Calculated properties

Compound	Symmetry	System	experimental value	Method	Result
Mo2NiO7	R-3	-	-	r2SCAN+U, quasi-harmonic to first order, at constant pressure	heat capacity at constant pressure at 300 K by r2SCAN+U 185 J/(mol K)
AgCaSb	Pnma	-	-	r2SCAN, quasi-harmonic to first order, at constant pressure, with the electrons' part, if any	heat capacity at constant pressure at 300 K by r2SCAN 75.3 J/(mol K)
Rh12W3Te	P-6m2	element: Te	-	a learned potential, harmonic, at constant volume, on a structure that the potential relaxed and DFT didn't	harmonic heat capacity at 298 K by a learned potential 376 J/(mol K)
BeLiAs	P4/nmm	-	-	DFT (PBEsol)	mean linear thermal expansion coefficient at 300 K 18.94 10⁻⁶/K; thermal expansion coefficient across the c axis at 300 K 17.24 10⁻⁶/K; mean Grüneisen parameter at 300 K 1.281; heat capacity at constant pressure at 300 K 64.50 J/(mol K); entropy at 298.15 K 68.01 J/(mol K)
AgRu3	P4/mmm	-	-	PET-OMAD-S (machine-learned potential)	lowest optical phonon at the zone centre (negative if imaginary) 110.2 cm⁻¹; mean linear thermal expansion coefficient at 300 K 9.816 10⁻⁶/K; mean Grüneisen parameter at 300 K 2.500; heat capacity at constant pressure at 300 K 96.80 J/(mol K); entropy at 298.15 K 131.92 J/(mol K)
Li7Mg	P-6m2	-	-	DFT (PBEsol)	mean linear thermal expansion coefficient at 300 K 32.80 10⁻⁶/K; mean Grüneisen parameter at 300 K 0.851; heat capacity at constant pressure at 300 K 187.44 J/(mol K); entropy at 298.15 K 215.84 J/(mol K)
AlYLa2	Cmcm	-	-	PBEsol, harmonic	ratio of the lowest phonon gap's upper edge to its lower (1 if there is no gap) by PBEsol 1.11; zero-point energy by PBEsol 20.7 meV per atom; vibrational entropy at 298 K by PBEsol 176.8 J/(mol K)
HfSiO4	I41/amd	-	-	PBEsol, quasi-harmonic to first order, at constant pressure	heat capacity at constant pressure at 300 K by PBEsol 102.0 J/(mol K)
FeTbN2	P4/mmm	-	-	PBEsol, harmonic, at constant volume	harmonic heat capacity at 298 K by PBEsol 78.0 J/(mol K)
InPd	Pm-3m	-	melting point 1558 K	PET-MAD corrected by r2SCAN, by thermodynamic integration	melting point by a potential corrected by DFT 1157 K; heat of fusion by a potential corrected by DFT 27.2 kJ/mol; change of volume on melting by a potential corrected by DFT 9.0 %
Zr3Ni3Sb4	I-43d	-	-	r2SCAN, harmonic	vibrational entropy at 298 K by r2SCAN 342 J/(mol K); lowest phonon among the waves that double the cell (negative if imaginary) by r2SCAN 63 cm⁻¹; highest phonon at Γ without the LO shift by r2SCAN 273 cm⁻¹; mean phonon frequency by r2SCAN 158 cm⁻¹; zero-point energy by r2SCAN 29.4 meV per atom; most imaginary phonon (negative, or 0 if there is none) by r2SCAN 0 cm⁻¹
Ni2P3S	P-1	temperature: 300	-	PET-MAD, anharmonic (SCPH), at 300 K, on a structure that the potential relaxed and DFT didn't	volume at 300 K by SCPH in a learned potential 15.46 Å³ per atom; vibrational entropy at 300 K by SCPH in a learned potential 130.2 J/(mol K)
Fr2TeI4Br2	I4/mmm	-	-	r2SCAN+rVV10, harmonic	ratio of the lowest phonon gap's upper edge to its lower (1 if there is no gap) by r2SCAN 1.38; zero-point energy by r2SCAN 13.0 meV per atom; vibrational entropy at 298 K by r2SCAN 513.9 J/(mol K)
BeZnGe2N4	Pmn21	element: Ge	-	r2SCAN+rVV10, harmonic	ratio of the lowest phonon gap's upper edge to its lower (1 if there is no gap) by r2SCAN 1.27; zero-point energy by r2SCAN 89.6 meV per atom; vibrational entropy at 298 K by r2SCAN 106.4 J/(mol K); mean frequency of Ge's vibrations by r2SCAN 285 cm⁻¹; mean force constant of Ge by r2SCAN 454 N/m; root-mean-square displacement of Ge along one axis at 0 K by r2SCAN 0.0322 Å
Al2Y2Ca	Cmmm	element: Ca	-	PET-MAD, harmonic (on a structure that the potential relaxed and DFT didn't)	ratio of the lowest phonon gap's upper edge to its lower (1 if there is no gap) by a learned potential 1.08; zero-point energy by a learned potential 31.2 meV per atom; vibrational entropy at 298 K by a learned potential 168.5 J/(mol K); harmonic heat capacity at 298 K by a learned potential 117.0 J/(mol K); mean frequency of Ca's vibrations by a learned potential 131 cm⁻¹; root-mean-square displacement of Ca along one axis at 298 K by a learned potential 0.119 Å
AgRb3C4	R-3m	-	-	PBEsol, harmonic	ratio of the lowest phonon gap's upper edge to its lower (1 if there is no gap) by PBEsol 1.37; zero-point energy by PBEsol 56.4 meV per atom; vibrational entropy at 298 K by PBEsol 301.6 J/(mol K); harmonic heat capacity at 298 K by PBEsol 170.4 J/(mol K)
NbTaP2	Pc	-	-	DFT (PBEsol)	mean linear thermal expansion coefficient at 300 K 5.101 10⁻⁶/K; mean Grüneisen parameter at 300 K 1.392; heat capacity at constant pressure at 300 K 86.08 J/(mol K); entropy at 298.15 K 90.48 J/(mol K)
Ni2LuB2C	I4/mmm	-	-	PET-OMAD-S (machine-learned potential)	lowest optical phonon at the zone centre (negative if imaginary) 109.2 cm⁻¹; mean linear thermal expansion coefficient at 300 K 7.823 10⁻⁶/K; mean Grüneisen parameter at 300 K 1.464; heat capacity at constant pressure at 300 K 115.44 J/(mol K); entropy at 298.15 K 125.52 J/(mol K)
Ga4PAs3	P-43m	-	-	PET-OMAD-S (machine-learned potential)	lowest optical phonon at the zone centre (negative if imaginary) 70.20 cm⁻¹; mean linear thermal expansion coefficient at 300 K 6.079 10⁻⁶/K; mean Grüneisen parameter at 300 K 0.710; heat capacity at constant pressure at 300 K 184.80 J/(mol K); entropy at 298.15 K 256.16 J/(mol K)
SnRuZrLi	F-43m	-	-	a learned potential, harmonic, at constant volume, on a structure that the potential relaxed and DFT didn't	harmonic heat capacity at 298 K by a learned potential 90.4 J/(mol K)
rock-salt LaP	Fm-3m	-	heat capacity 44.36 J/(mol K) (single crystal, 300 K, relaxation calorimetry)	DFT (PBEsol)	mean linear thermal expansion coefficient at 300 K 8.832 10⁻⁶/K; mean Grüneisen parameter at 300 K 1.406; heat capacity at constant pressure at 300 K 47.78 J/(mol K); entropy at 298.15 K 67.18 J/(mol K)
CdGeN2	R-3m	-	-	DFT-LDA	entropy at 298.15 K 85.04 J/(mol K)
ε-TiH2	I4/mmm	at 6 GPa	TiH2 (Fm-3m) at ambient pressure: linear thermal expansion coefficient 12.53 10⁻⁶/K (powder, 303 to 673 K, in-situ EXAFS); TiH2 (I4/mmm) at ambient pressure: heat capacity 30.3 J/(mol K) (298.15 K), standard entropy 29.7 J/(mol K) (298.15 K)	PET-OMAD-S (machine-learned potential)	lowest optical phonon at the zone centre (negative if imaginary) 1199 cm⁻¹; mean linear thermal expansion coefficient at 300 K 5.428 10⁻⁶/K; mean Grüneisen parameter at 300 K 1.259; heat capacity at constant pressure at 300 K 26.547 J/(mol K); entropy at 298.15 K 26.421 J/(mol K)
Bi2AgNaS4	R-3m	-	-	PBEsol, harmonic, at constant volume	harmonic heat capacity at 298 K by PBEsol 191.2 J/(mol K)